Computed values

PtSr [P63/mmc, no. 194], (10-10) slab; r²SCAN; work function: 2.03 eV
Cu8Li15Si8 [F-43m, no. 216]; r²SCAN; ΔE_f: -0.26 eV/atom
Co2Ge2Zr [I4/mmm, no. 139]; r²SCAN; rigidity modulus: 92 GPa; Young's modulus E: 234 GPa
Heusler Au2InMn; r²SCAN; volume: 18.0 Å³/atom
Al8CuPt3 [Pm-3m, no. 221]; r²SCAN; crystallographic density D_x: 7.11 g/cm3; energy above the convex hull of competing phases: 4 meV per atom; E_coh: 4.91 eV/atom; N(E_F): 0.37 per eV per atom
CrB-type BNb, under +3.38% shear between [010] and [001]; GGA-PBEsol; resistivity ρ at 300 K: 9.1 micro-ohm cm [expt.: unstrained BNb (CrB type, Cmcm): resistivity 64.5 μΩ cm (298 K)]
cubic (3C) SiC film 4 microns thick with a dopant density of 6 x 10^16 cm^-3; GGA-PBEsol; formation enthalpy from the binaries: 0.0 meV per atom
InBN2 [P-4m2], -2% biaxial strain in the (001) plane; GGA-PBEsol; total energy per atom referenced to zero strain: 9.695 meV per atom; average of the two in-plane principal stresses (tension taken as positive): -7.855 GPa
NPdSr [P42/mmc, no. 131]; GGA-PBEsol; lowest principal resistivity ρ_min at 300 K (phonon scattering only): 3.70 micro-ohm cm; maximum-to-minimum directional resistivity ratio: 47.00; resistivity due to phonon scattering at 77 K, calculated with Ziman's formula: 0.69 micro-ohm cm; phonon-limited TCR at 300 K: 0.42 % per K; electron momentum relaxation time at 300 K (Drude model): 51.6 fs; plasma frequency (PBEsol): 4.15 eV
GeO6Pb2Ti [I4mm, no. 107]; HSE; total magnetic moment per atom: 0.00 μ_B/atom
zinc-blende BP [F-43m]; GGA-PBE; volume: 11.7 Å³/atom [expt.: volume 11.68 Å³/atom (diffraction)]
Hf3Zr2N5 [C2/m], neutral N interstitial, 30-atom cell; revPBE; electronic DOS in a window of about ±0.4 eV centered on the Fermi energy: 0.264 states/eV per atom
CaCN2 [R-3m], +1.6% biaxial strain in the (0001) plane; r²SCAN; computed minimum direct band gap: 4.721 eV
AlInP2 [P3m1, no. 156]; PBEsol on HSE06 bands + SOC; one-third of the trace of the electron mobility tensor at 300 K: 157.9 cm2/V·s; electron mobility in the ab plane at 300 K: 158.0 cm2/V·s; electron mobility along the c axis at 300 K: 157.8 cm2/V·s; average electron mobility μ_e parallel to the strain plane at 300 K: 158.0 cm2/V·s; 300 K electron mobility, perpendicular to the plane of strain: 157.8 cm2/V·s; orientation-averaged mobility of holes at 300 K: 146.4 cm2/V·s [expt.: Al0.5In0.5P (alloy, F-43m): electron mobility 400 cm²/(V s) (1e+17 carriers per cm³, 300 K, n-type, Se-doped)]
CaCu2NaO4 [Amm2, no. 38]; r²SCAN; root mean square Fermi velocity: 4.49 10⁵ m/s; largest minus smallest plasma energy calculated with r2SCAN: 4.61 eV
Al5Co2Ti [I4/mmm, no. 139]; r²SCAN; rigidity modulus: 99.8 GPa
Au2LaMn [P4/mmm, no. 123]; GGA-PBEsol; ΔE_f: -0.31 eV/atom
Sn3N2P2 [P21/m]; r²SCAN; computed minimum direct band gap: 0.938 eV
Ba4P2O [I4/mmm]; r²SCAN; volume: 31.8 Å³/atom
Ca2CoFeO6 [P21/c]; r²SCAN+U; maximum local magnetic moment: 3.30 μB; saturation magnetization: 0.76 T; spin polarization ratio at the Fermi energy (absolute value): 100 %; energy advantage of parallel spin alignment over the best alternative arrangement: 21 meV per magnetic atom
Ag5Hg2Cl9 [I4/mmm]; HSE; computed smallest direct gap: 1.60 eV
CaH2 [Pnma, no. 62], constrained to the SrH2 lattice; HSE06@PBE; computed minimum direct band gap: 4.810 eV
inverse perovskite AuORb3; r²SCAN; volume: 33.4 Å³/atom [expt.: volume 33.29 Å³/atom (diffraction)]
zinc-blende TeZn, uniaxial strain ε = +3% along [111]; GLLB-SC; direction-averaged hole mass m_h (harmonic mean): 0.215 m_0 [expt.: unstrained TeZn (zinc blende, F-43m): hole mass 0.6 m_e (single value)]